DFT results

Task: estimate the hybrid DFT (HSE06) result for Al2CNSc6 in Fm-3m, no. 225 (+2.4% axial strain in the [111] direction).
Answer: calculated energy gap 0.0 eV

Q: What does hybrid DFT (HSE06) give for PtF4 (platinum(IV) fluoride) in Fdd2, no. 43?
A: The calculated energy gap is 3.4 eV.

Q: What does r²SCAN+D3(BJ) give for Ga2Te5 in P-1?
A: The calculated energy gap is 0.5 eV.
As measured, Ga2Te5 (I4/m) has a smallest direct gap of 1.36 eV (film, optical absorption corrected for scattering).

Task: estimate the DFT (r2SCAN) result for Al5Ir2La in Immm, no. 71.
Answer: calculated energy gap 0.0 eV

Q: What does hybrid DFT (HSE06) give for Cs2InS4Tl in I-4, no. 82?
A: The calculated energy gap is 2.3 eV.

Q: What does hybrid DFT (HSE06) give for CsF6PdSr in Imma, no. 74?
A: The calculated energy gap is 3.2 eV.

Q: What does hybrid DFT (HSE06) give for sidorenkite (sodium manganese carbonophosphate)?
A: The calculated energy gap is 4.9 eV.

Task: estimate the hybrid DFT (HSE06) result for Tl3UF7 in Cm.
Answer: calculated energy gap 3.3 eV